Calculations on ordered Zr0.5Ti0.5MoN2 [No. 47] with DFT-PBEsol yield a V/N of 10.2 Å³/atom.
Calculations on the zirconium nickel phosphide ZrNi2P2 [No. 139] with DFT-r2SCAN yield a V/N of 12.9 Å³/atom.
Calculations on the potassium cobalt uranium telluride KCoUTe3 [No. 63] with r2SCAN+rVV10 yield a V/N of 31.6 Å³/atom.
In the lab, Eu3(BO3)2 (R-3c) shows a volume of 13.54 Å³/atom (diffraction). Calculations on Eu3(BO3)2 [No. 15] with DFT-r2SCAN yield a V/N of 13.5 Å³/atom.
With DFT-r2SCAN, we obtain for NaGe2N3 [Cmc21] a V/N of 12.2 Å³/atom.
Calculations on the vanadium gold phosphide V2Au3P3 [No. 12] with r2SCAN+rVV10 yield a V/N of 15.1 Å³/atom.
Calculations on the titanium molybdenum nitride TiMoN [No. 129] with vdW-DF3-opt2 yield a V/N of 11.7 Å³/atom.
With r2SCAN+rVV10, we obtain for Sr2CaAsN [Imma] a V/N of 24.3 Å³/atom.
With DFT (LDA), we obtain for Hf2PtS4Se2 [No. 156] a V/N of 20.7 Å³/atom.
With DFT-r2SCAN, we obtain for MgHfRhZn [F-43m] a V/N of 16.5 Å³/atom.
Calculations on intermetallic SrIn2Sn6 [No. 65] with DFT-r2SCAN yield a V/N of 28.4 Å³/atom.
Calculations on BaCdIO6 [No. 149] with DFT-r2SCAN yield a V/N of 16.6 Å³/atom.
Measurements on AlPO4 (P3121) find a volume of 12.89 Å³/atom (diffraction). With DFT-r2SCAN, we obtain for AlPO4 [P21] a V/N of 15.3 Å³/atom.
Measurements on SiO2 (P3221) find a volume of 12.55 Å³/atom (diffraction). With r2SCAN+U+rVV10, we obtain for SiO2 [No. 12] a V/N of 13.8 Å³/atom.
Calculations on the indium nickel antimonide InNiSb [No. 216] with MACE-MPA-0 (machine-learned potential) yield a V/N of 20.9 Å³/atom.
With SevenNet-l3i5 (machine-learned potential), we obtain for intermetallic ScAgIn2 [No. 225] a V/N of 21.6 Å³/atom.